First-principles data

* bunsenite (NiO): r²SCAN+U magnetization 0.00 T, FM stabilisation energy against the most favourable competing order -110 meV per magnetic atom
* CrSbO3 (Pnma): r²SCAN+U μ_0M of the weak FM component 36.9 mT
* CoCO3 (R-3c): r²SCAN+U+rVV10 largest site-resolved magnetic moment 2.64 μ_B, magnetization 0.00 T, FM stabilisation energy against the most favourable competing order -7 meV per magnetic atom [expt.: saturation magnetisation 0.0603 T (in the basal plane, spontaneous weak ferromagnetic moment of canted antiferromagnet, not sublattice saturation)]
* Heusler ScNi2Sn (Fm-3m): DFT (PBEsol) a-axis lattice constant 6.178 Å, crystal density 7.918 g/cc, average nearest-neighbor distance ⟨d_NN⟩ 2.675 Å [expt.: a = 6.228 Å (diffraction)]
* K4Mn2OsAs4 (I-42m): r²SCAN+rVV10 largest site-resolved magnetic moment 3.77 μ_B, magnetization 0.00 T, FM stabilisation energy against the most favourable competing order -117 meV per magnetic atom
* HfSn3S8 (P-3m1), 2D form, thickness 1 layer: rVV10 energy of cleavage 0.35 J/m²
* LaNi2B2C (I4/mmm): DFT (PBEsol) electronic density of states near the Fermi level (within about 0.2 eV) 0.374 states/eV per atom, Drude plasma energy ħω_p averaged over directions 4.679 eV, Drude plasma frequency for light polarized in the basal plane 5.006 eV, ħω_p,c 3.942 eV, direction-averaged ρλ 11.70 10⁻¹⁶ Ω m², ab-plane ρ × λ 9.877 10⁻¹⁶ Ω m²
* SrBi2O6 (P-31m), in the unit cell of SrSb2O6: DFT (PBEsol) (remark: without LO-TO splitting) top zone-centre optical mode 615 cm-1
* FePS (P2_1/c): r²SCAN, averaged at 300 K average hole effective mass 1.949 m_0
* Zr3Si3N8 (R3), -4.5% biaxial strain in (0001), no Poisson relaxation: HSE06@PBE calculated electronic band gap 4.14 eV
* Cs2SiSe3 (C2/m): DFT (r2SCAN) crystal density 3.88 g/cc, formation energy with respect to competing phases -33 meV atom⁻¹, E_coh 3.46 eV/atom
* GeSiO4 (C2221), neutral O interstitial, 24-atom cell: HSE06@PBE calculated largest energy gap near the Fermi level 5.562 eV, calculated E_LUMO − E_HOMO 5.562 eV
* AlB2-type VB2: DFT (r2SCAN) electron-phonon resistivity at 300 K 8.1 micro-ohm cm [expt.: resistivity 13 μΩ cm (295 K, handbook value)]
* LaBi2O3 (P-3m1): r²SCAN+rVV10 cell volume per atom 21.5 Å³/atom
* rock-salt YSb (Fm-3m): r²SCAN+rVV10 transport spin polarization (negative if minority spins dominate) 0.0 %
* NbSiAs (P4/nmm), at 4 GPa: DFT (r2SCAN) c-axis resistivity–mean free path product 57.31 10⁻¹⁶ Ω m²
* NaI (Fm-3m): DFT (PBEsol) cell volume per atom 32.9 Å³/atom [expt.: volume 33.90 Å³/atom (diffraction)]
* Mg4Ni3AgSb4 (P-43m): DFT (LDA) cell volume per atom 18.4 Å³/atom
* CsUO3I (Cmcm): DFT (r2SCAN) crystal density 5.62 g/cc, formation energy with respect to competing phases -19 meV atom⁻¹, E_coh 5.41 eV/atom
* LaBiGeO5 (Cc): HSE06 with spin-orbit coupling linear spin-splitting coefficient at the valence band maximum (HSE06) 0.18 eV Å, overall single-axis fraction of the CBM spin texture (HSE06) 63 %, offset of the smallest direct gap above the band gap from the HSE06 hybrid functional with spin-orbit interaction 0.46 eV, overall uniaxial spin fraction at the valence band maximum in HSE06 57 %, valence-band-edge valley splitting calculated with HSE06 0.000 meV
* A15 Mo3Ge (Pm-3n): DFT (PBEsol) B_0 259 GPa
* Zr3O4F4 (P-43m): DFT (r2SCAN) hydrostatic piezoelectric charge coefficient 0.0 pC/N, highest piezoelectric charge constant in shear 1.5 pC/N, max. thickness-shear k² 0.1 %
* ScTe4 (P4/mcc): PBEsol with the coupling to phonons Sommerfeld coefficient 5.68 mJ/(mol K²)
* 2H-AgCoO2: PET-OMAD-S (machine-learned potential) cell volume per atom 10.7 Å³/atom
* Y3Co4Ge2Si2 (I4/mmm): DFT (r2SCAN) crystal density 6.40 g/cc, E_coh 5.07 eV/atom, Fermi-level density of states 0.455 per eV per atom
* Ba3Pb4Te5Se2 (R-3m): r²SCAN with spin-orbit coupling r2SCAN spin splitting at the valence band maximum 0.000 meV, α_R (VBM, r2SCAN) 0.00 eV Å, r2SCAN spin splitting at the conduction band minimum 0.000 meV, Rashba parameter at the conduction band minimum (r2SCAN) 0.00 eV Å, valley splitting energy at the top of the valence band with the r2SCAN meta-GGA 0.000 meV
* CsCl-type MgAg, pressurized to 10 GPa: DFT (r2SCAN) (remark: without LO-TO splitting) top zone-centre optical mode 250 cm-1
* TlCdI3 (Pnma): DFT (PBE) crystal density 5.84 g/cc, formation energy with respect to competing phases 32 meV atom⁻¹, E_coh 1.95 eV/atom
* GeC (R-3m), +2% uniaxial strain along [1-100]: DFT (PBEsol) cell volume per atom 12.5 Å³/atom
* SnSi3 (P3m1): DFT (PBEsol) (remark: without LO-TO splitting) top zone-centre optical mode 457 cm-1
* InPd (P-6m2), in the unit cell of LiPd: DFT (r2SCAN) lowest q = 0 optical phonon frequency ν_opt (minus sign if imaginary) 152.8 cm-1, phonon resistivity ρ_ph perpendicular to c at room temperature 3.913 micro-ohm cm, phonon-limited resistivity along the c axis at room temperature 1.745 micro-ohm cm, EPC constant λ 0.143, mean free path l_e of conduction electrons at room temperature 40.94 nm
* Pb2TiSnO6 (Fm-3m), [110] axis strained uniaxially by +1%: MACE-MPA-0 (machine-learned potential) strain energy E_s -0.182 meV atom⁻¹, applied uniaxial stress (σ > 0 for tension) 0.547 GPa